Computed values

DFT-PBEsol predicts that L11 NiCu (space group R-3m) has an entropy (298.15 K) of 57.58 J/(mol K). PBEsol+DMFT at 600 K gives rhombohedral MgTi<sub>2</sub>O<sub>4</sub> (space group R3m) (double counting: following, kelvin: 600) a magnetic-ion contribution to the states at the poorer edge of the DMFT gap (0 if there is no gap or a wide band sets it) of 0.0 % and an electronic heat capacity coefficient by DMFT of 22.4 mJ/(mol K²). PET-OMAD-S (machine-learned potential) gives KCl a directionally averaged linear coefficient of thermal expansion (CTE) at 300 K of 40.21 ppm/K, a macroscopic Grüneisen parameter at 300 K of 1.635, a C<sub>P</sub>(T = 300 K) of 51.50 J/(mol K) and an entropy (298.15 K) of 84.20 J/(mol K). In experiments on it, the linear thermal expansion coefficient is 37.4 10⁻⁶/K (single crystal), the Grüneisen parameter is 1.4 (rock salt, single crystal, 295 K, ultrasonic pulse), the heat capacity is 50.6 J/(mol K) (NaCl structure, 298 K, zero-pressure intercept of linear fit) and the standard entropy is 82.59 J/(mol K) (298.15 K). PET-OMAD-S (machine-learned potential) gives trigonal ScAl<sub>2</sub>N<sub>3</sub> (space group P3m1) a lowest zone-center optical phonon frequency (negative if imaginary) of 128.7 cm⁻¹, a directionally averaged linear coefficient of thermal expansion (CTE) at 300 K of 3.484 ppm/K, a linear thermal expansion coefficient perpendicular to the c axis at 300 K of 4.710 ppm/K, a c-axis coefficient of thermal expansion (CTE) at 300 K of 1.031 ppm/K, a macroscopic Grüneisen parameter at 300 K of 0.756 and a C<sub>P</sub>(T = 300 K) of 100.50 J/(mol K). a learned potential, harmonic, on a structure that the potential relaxed and DFT didn't gives orthorhombic NiIr<sub>2</sub>Be<sub>3</sub> (space group Cmcm) (element: Ni) a first phononic band gap edge ratio from a machine-learned interatomic potential (upper/lower, 1 when there is no gap) of 1.66, a zero-point vibrational energy (ZPVE) from a machine-learning interatomic potential of 58.3 meV per atom, a vibrational entropy at 298 K by a learned potential of 130.8 J/(mol K), a nickel phonon band centre from a machine-learned interatomic potential of 215 cm⁻¹ and a 1D u<sub>rms</sub> (Ni, 298 K, ML potential) of 0.061 Å. PET-OMAD-S (machine-learned potential) predicts that AlB2-type ZrB2 (space group P6/mmm) has a directionally averaged linear coefficient of thermal expansion (CTE) at 300 K of 6.001 ppm/K, a macroscopic Grüneisen parameter at 300 K of 1.448, a C<sub>P</sub>(T = 300 K) of 50.25 J/(mol K) and an entropy (298.15 K) of 38.22 J/(mol K). Experimentally, it has a linear thermal expansion coefficient of 5.9 10⁻⁶/K (AlB2 type (C32), ceramic), a heat capacity of 48.24 J/(mol K) (298.15 K, adiabatic calorimetry) and a standard entropy of 35.9 J/(mol K) (298 K). DFT-PBEsol gives tetragonal HfTaCN (space group P4/mmm) an entropy (298.15 K) of 84.96 J/(mol K). PBEsol, harmonic, at constant volume predicts that orthorhombic WNiB<sub>2</sub> (space group Pnma) (element: Ni) has a harmonic lattice specific heat at 298 K computed with the PBEsol functional of 72.0 J/(mol K). DFT-PBEsol predicts that WC-type TaN has a lowest zone-center optical phonon frequency (negative if imaginary) of 534.0 cm⁻¹, a directionally averaged linear coefficient of thermal expansion (CTE) at 300 K of 4.080 ppm/K, a linear thermal expansion coefficient perpendicular to the c axis at 300 K of 4.190 ppm/K, a c-axis coefficient of thermal expansion (CTE) at 300 K of 3.859 ppm/K, a macroscopic Grüneisen parameter at 300 K of 1.539 and a C<sub>P</sub>(T = 300 K) of 37.30 J/(mol K). Experiment gives TaN (hcp) a linear thermal expansion coefficient of 3.6 10⁻⁶/K. Experiment gives TaN (phase not stated) a linear thermal expansion coefficient of 3.6 10⁻⁶/K (294 to 977 K, approximate). Experiment gives TaN (ε, hexagonal, P-62m) a heat capacity of 41 J/(mol K). DFT (LDA) gives NaCl-type CsBr a directionally averaged linear coefficient of thermal expansion (CTE) at 300 K of 27.72 ppm/K, a macroscopic Grüneisen parameter at 300 K of 1.467, a C<sub>P</sub>(T = 300 K) of 51.24 J/(mol K) and an entropy (298.15 K) of 112.08 J/(mol K). Experimentally, CsBr (Pm-3m) has a Grüneisen parameter of 1.93 (298.15 K, thermodynamic), a heat capacity of 52.93 J/(mol K) (298 K) and a standard entropy of 113.05 J/(mol K) (298 K). Experimentally, CsBr (cubic, Pm-3m) has a linear thermal expansion coefficient of 48 10⁻⁶/K (single crystal). PET-OMAD-S (machine-learned potential) gives B2 W<sub>0.5</sub>Mo<sub>0.5</sub> (WMo) a directionally averaged linear coefficient of thermal expansion (CTE) at 300 K of 5.428 ppm/K, a macroscopic Grüneisen parameter at 300 K of 1.809, a C<sub>P</sub>(T = 300 K) of 47.32 J/(mol K) and an entropy (298.15 K) of 62.78 J/(mol K). a learned potential, harmonic, at constant volume, on a structure that the potential relaxed and DFT didn't predicts that Li2CaY4Cu3 (space group P4/mmm) (element: Ca) has a lattice specific heat C<sub>v</sub> at 298 K (harmonic phonons, ML potential) of 238 J/(mol K).